Simulation summary

[DFT-LDA] orthorhombic Hf2TaMo3 in No. 35: calculated Eg = 0.00 eV
[r2SCAN+rVV10] P4/mmm FePt(100)/Pnma YAlO3(001) stack (remark: this method failed a lab check: work of separation): W_sep = 1.66 J/m²
[HSE] monoclinic HfO2 in No. 14, Hf-site Mg adjacent to Hf-site In: Eb (energy released on pairing) for EF = Ev + Eg/2 = -0.33 eV, Eb (energy released on pairing) for n-type limit, EF = Ec = -0.33 eV
[r2SCAN+rVV10] downeyite (SeO2): absolute ratio of negative- to positive-Grüneisen mode contributions to thermal expansion at 300 K, calculated with r²SCAN = 0.00 %
[r2SCAN+rVV10] triclinic C16H26B2N2O8 in No. 1: average partial charge on carbon by Bader partitioning = 0.18 e, average partial charge on hydrogen by Bader partitioning = 0.22 e, average partial charge on boron by Bader partitioning = 2.30 e, average partial charge on oxygen by Bader partitioning = -1.37 e, average partial charge on nitrogen by Bader partitioning = -1.09 e
[HSE] rock-salt LiBr in No. 225: formation enthalpy = -1.67 eV per atom [measured: formation enthalpy -350.2 kJ/mol (298 K, thermochemical tables)]
[HSE06 + spin-orbit coupling] Pd2Sb in Cmc21: Seebeck coefficient α at 300 K without doping = -4 uV/K, Seebeck coefficient α at 600 K without doping = -2 uV/K, Seebeck coefficient α at 900 K without doping = 4 uV/K
[r2SCAN+rVV10] I-42d AgGaS2(101)/F-43m NbFeSb(100) stack: W_sep = 1.91 J/m², shortest nearest-neighbor distance across the interface = 2.26 Å, interface dipole Δ = 1.49 eV
[GGA-PBEsol] (11-20)-oriented wurtzite MgS surface, 6.0 Å film: E_vac − E_CBM = 2.98 eV
[r2SCAN+U] triclinic Ni2FeV3(PO4)6 in No. 1: band gap pressure coefficient = -12.3 meV/GPa, calculated band gap volume deformation potential = 1.83 eV, calculated rate of change of the minimum vertical gap with the natural logarithm of volume = 1.82 eV, d ln μ/d ln V of the magnetic moment μ = 0.08, bulk modulus under hydrostatic loading = 149 GPa
[r²SCAN] MnCo2Al in Fm-3m, -1.2% biaxial strain in the (111) plane: a-axis lattice constant = 5.626 Å, theoretical density = 7.455 g cm⁻³, average nearest-neighbor distance = 2.427 Å, shortest center-to-vertex distance in the Al coordination polyhedron = 2.427 Å, maximum distance from Al to its first-shell neighbors = 2.463 Å, lattice strain Δd/d0 of the (111) planes = 0.499 % [measured: unstrained MnCo2Al (L2_1, Fm-3m): a = 5.756 Å]
[r²SCAN] tetragonal Y2ScRu5B2 in No. 127: Re(ε) at 633 nm = -3.2, ε2 at 633 nm = 12
[r²SCAN] rhombohedral Sr4PdO6 in No. 167: average partial charge on strontium by Bader partitioning = 1.57 e, average partial charge on palladium by Bader partitioning = 1.31 e, average partial charge on oxygen by Bader partitioning = -1.27 e
[r2SCAN+rVV10 shifted to the HSE06 gap] tetragonal K2CaZr(C2O4)4·8H2O in No. 82: direct absorption onset at α = 1 μm⁻¹ = 5.45 eV, calculated E_onset − Eg = 0.54 eV, direct absorption onset at α = 10 μm⁻¹ = 6.16 eV, optical absorption coefficient for vertical transitions at a wavelength of 589 nm = 0.00 per μm, ideal solar cell efficiency for a 0.5 μm thick absorber with direct absorption only = 0.0 %
[r²SCAN] monoclinic Ho5S7 in No. 12: dip position in the reflection spectrum = 600 nm, reflectivity at the bottom of the spectral dip = 14 %
[r²SCAN] monoclinic Hg2OCl in No. 15: principal component of the electric field gradient at the oxygen site = 7.15 ×10²¹ V/m², EFG asymmetry (O) = 0.87, size of the O NMR quadrupolar coupling CQ = 4.43 MHz, O NQR frequency ν_NQR (highest line) = 1.20 MHz, principal component of the electric field gradient at the chlorine site = 8.17 ×10²¹ V/m², EFG asymmetry (Cl) = 0.79
[r²SCAN] tetragonal Hf3Mn2Al in No. 123: unscreened free-electron (Drude) plasma energy = 3.33 eV, minimum unscreened ħω_p over polarizations = 2.33 eV, lowest plasmon excitation energy = 18.20 eV, opaque-surface solar absorptance α_sol = 47 %, light transmittance τv of a 10 nm layer = 13 %, hyperbolic bandwidth = 0.00 eV
[r2SCAN+U] (10-11)-oriented rhombohedral MgMn(CO3)2 surface in No. 148, half a layer of MgO2 termination above CO, from the bulk band edges: E_vac − E_CBM = 1.60 eV
[r²SCAN] monoclinic Li4CuPu3Se8 in No. 12: Fermi-level density of states g(EF) in the presence of SOC = 0.51 per eV per atom
[DFT-LDA] ZrNi4P2 in P42/mnm, neutral Ni vacancy, 28-atom cell: D(E) averaged from about 0.4 eV below to about 0.4 eV above EF = 0.723 states/eV per atom
[r2SCAN+rVV10] Fm-3m TiC(100)/I4/mcm CuAl2(211) stack: W_sep = 2.36 J/m², shortest nearest-neighbor distance across the interface = 1.95 Å, contact potential difference Φ(film) − Φ(substrate) = 0.342 eV
[HSE] rhombohedral Sr3La2CoFe4O15 in No. 166: maximum absolute site-projected moment within Fe spheres = 3.71 μB, maximum absolute site-projected moment within Co spheres = 1.78 μB
[r²SCAN] HfV2Ru5B2 in P4/mbm: PDOS(EF) of hafnium 5d orbitals per eV per atom of Hf = 0.096, PDOS(EF) of vanadium 3d orbitals per eV per atom of V = 0.42, PDOS(EF) of ruthenium 4d orbitals per eV per atom of Ru = 0.24, PDOS(EF) of boron 2p orbitals per eV per atom of B = 0.067
[r²SCAN] orthorhombic SrSbO2Cl in No. 63: formation enthalpy = -2.32 eV per atom